Calculations on Al with EAM (force field) yield an average volume per atom of 16.6 Å³ per atom. Experimentally, it has a volume of 16.41 Å³/atom (diffraction). With vdW-DF-cx, we obtain for Pt<sub>3</sub>NiGe<sub>2</sub>Si<sub>2</sub> (Pm, #6) (remark: doubtful: it includes the strain energy of another functional's geometry) a ΔE<sub>f</sub> of -0.54 eV atom⁻¹. With DFT-PBEsol, we obtain for PmMg<sub>14</sub>SnBi<sub>9</sub> (P-1, #2) (compare: mixture) (remark: 4f levels left out) an E<sub>g</sub> (PBEsol) of 0.00 eV. With DFT-PBEsol, we obtain for SiGe (Imm2, #44) an average volume per atom of 22.5 Å³ per atom. With DFT-PBE, we obtain for AlBP2 (P3m1) (+1% biaxial strain in the (11-20) plane, other dimensions held) a m<sub>e</sub>* of 0.29 mₑ. Calculations on NbMoSiC (P-6m2, #187) with DFT-PBEsol yield a room-temperature resistivity of 38.3 micro-ohm cm. With DFT (r2SCAN), we obtain for MgAl<sub>2</sub>ZrN<sub>4</sub> (R-3m, #166) a mass density of 4.18 g cm⁻³, an energy relative to the most stable decomposition products of 185 meV per atom and a crystal binding energy relative to isolated atoms of 5.65 eV atom⁻¹. Calculations on YRu2Si2 (I4/mmm) with DFT-PBEsol yield an elastic stiffness constant C<sub>33</sub> of 242.4 GPa, an elastic stiffness constant C<sub>44</sub> of 75.69 GPa, an isotropic Poisson ratio (VRH) of 0.283, a polycrystalline P-wave velocity of 6.224 km/s, a polycrystalline transverse sound velocity of 3.422 km/s and a Debye temperature from elastic constants of 448.2 K. With DFT (r2SCAN), we obtain for CsHS (I4/m) a high-frequency dielectric constant ε<sub>∞</sub> (r2SCAN) of 3.32. With DFT (r2SCAN), we obtain for SrO<sub>2</sub> (I4/mmm, #139) a mass density of 4.76 g cm⁻³, an energy relative to the most stable decomposition products of 9 meV per atom and a crystal binding energy relative to isolated atoms of 4.58 eV atom⁻¹. Measurements on it find a density of 4.71 g/cm³ (tetragonal, X-ray density). With PBEsol+DMFT at 600 K, we obtain for BaCrCl<sub>4</sub> (I4/mcm, #140) (double counting: following, kelvin: 600) a DMFT magnetic-ion character of the band-edge states (lesser of the two edge values, 0 if there is no gap or a broad band defines it) of 73 % and a DMFT average long-lived local moment per Cr atom of 4.0 μ_B. Calculations on RhTeI (P3m1, #156) with r²SCAN+rVV10 yield an exfoliation energy of 17.4 meV/Å^2. Calculations on KNa2BN2 (I4/mmm) with DD-r²SCANH yield an offset of the lowest direct gap above the band gap computed with DD-r²SCANH of 0.42 eV. With MACE-MPA-0 (machine-learned potential), we obtain for Fe<sub>2</sub>Co<sub>2</sub>Pd (R3m, #160) a lowest zone-centre optic mode frequency (negative when imaginary) of 66.31 cm-1. With DFT-PBEsol, we obtain for MgHgS2 (P-4m2) an average volume per atom of 23.9 Å³ per atom. Calculations on Na3TaS4 (P-43m) with hybrid DFT (HSE06) yield a ΔE<sub>f</sub> of -1.24 eV atom⁻¹. With Tersoff (force field), we obtain for ZnO (F-43m) (-3% biaxial strain in the (111) plane) a strain energy of 15.21 meV per atom and an average in-plane normal stress (+ tensile, − compressive) of -6.822 GPa. With GW (G0W0@PBE), we obtain for GaAl<sub>2</sub>P<sub>3</sub> (I-4m2, #119) (+1.6% strain applied along the [001] axis) (remark: doubtful: the k-mesh, or the interpolation on it, may be too coarse) a calculated energy band gap of 2.23 eV. Calculations on CsNiMoCl<sub>6</sub> (P-6m2, #187) with r²SCAN+U+rVV10 yield a mass density of 3.11 g cm⁻³ and an energy relative to the most stable decomposition products of 61 meV per atom. With PET-OMAD-S (machine-learned potential), we obtain for wurtzite CuI (P63mc) an elastic stiffness constant C<sub>44</sub> of 13.32 GPa, an isotropic Poisson ratio (VRH) of 0.356, a polycrystalline P-wave velocity of 3.399 km/s, a polycrystalline transverse sound velocity of 1.609 km/s and a Debye temperature from elastic constants of 181.0 K. In the lab, CuI (F-43m) shows a Debye temperature of 180 K. In the lab, CuI (zincblende, F-43m) shows a longitudinal speed of sound of 2.797 km/s (single crystal, 300 K, Hill average of single-crystal constants, ultrasonic pulse). With hybrid DFT (HSE06), we obtain for LaTeCl (P4/nmm, #129) a calculated energy band gap of 1.20 eV. Calculations on defect chalcopyrite ZnGa2S4 (I-4) with r²SCAN+rVV10 yield an average volume per atom of 20.6 Å³ per atom. Calculations on hcp Mg (P6<sub>3</sub>/mmc, #194) (under biaxial strain of +0.5% in the (0001) plane) with DFT (r2SCAN) yield a lowest zone-centre optic mode frequency (negative when imaginary) of 134.6 cm-1, an ab-plane electron-phonon resistivity at 300 K of 4.432 micro-ohm cm, a phonon contribution to the c-axis resistivity at 300 K of 3.869 micro-ohm cm, an electron-phonon coupling constant λ of 0.235 and an electron mean free path at 300 K of 26.41 nm. Experimentally, unstrained Mg (P63/mmc) has a resistivity of 3.94 μΩ cm (single crystal, along c, 300 K) and an electron–phonon coupling constant of 0.35 (recommended thermodynamic lambda). Experimentally, unstrained Mg (hexagonal, P63/mmc) has a resistivity of 4.5 μΩ cm (single crystal, in the basal plane, 298 K). Calculations on ThSe<sub>2</sub> (P2<sub>1</sub>/m, #11) with hybrid DFT (HSE06) yield a calculated energy band gap of 2.76 eV. Calculations on KLuZn<sub>2</sub>Ge<sub>2</sub> (P-3m1, #164) with DFT (r2SCAN) yield an rms Fermi velocity of 4.62 10⁵ m/s and a plasma frequency anisotropy ω<sub>p</sub>,mid/ω<sub>p</sub>,min of 4.8. Calculations on RbBiF<sub>6</sub> (Fm-3m, #225) with hybrid DFT (HSE06) yield a calculated energy band gap of 5.72 eV. Calculations on MnCrCl<sub>6</sub> (C2, #5) with r²SCAN+U yield a ΔE<sub>f</sub> of -1.32 eV atom⁻¹. With DFT (r2SCAN), we obtain for CaCd(CO<sub>3</sub>)<sub>2</sub> (R-3, #148) a magnetization M of 0.00 μB per atom. Calculations on SrSb<sub>2</sub>SeF (I4/mmm, #139) with r²SCAN+rVV10 yield a mass density of 5.67 g cm⁻³, a crystal binding energy relative to isolated atoms of 3.99 eV atom⁻¹ and a total density of states (TDOS) at E<sub>F</sub> of 0.104 per eV per atom. Calculations on K<sub>2</sub>PtIn (I-42m, #121) with DFT (r2SCAN) yield a magnetization M of 0.00 μB per atom. With DFT-PBE, we obtain for HgNiMnO<sub>4</sub> (Imma, #74) a mass density of 7.62 g cm⁻³, an energy relative to the most stable decomposition products of 67 meV per atom, a crystal binding energy relative to isolated atoms of 4.03 eV atom⁻¹ and a total density of states (TDOS) at E<sub>F</sub> of 0.06 per eV per atom. With PBE+D3(BJ), we obtain for Al<sub>2</sub>PAs (P-4m2, #115) (under biaxial strain of +2% in the (001) plane) an average volume per atom of 21.9 Å³ per atom.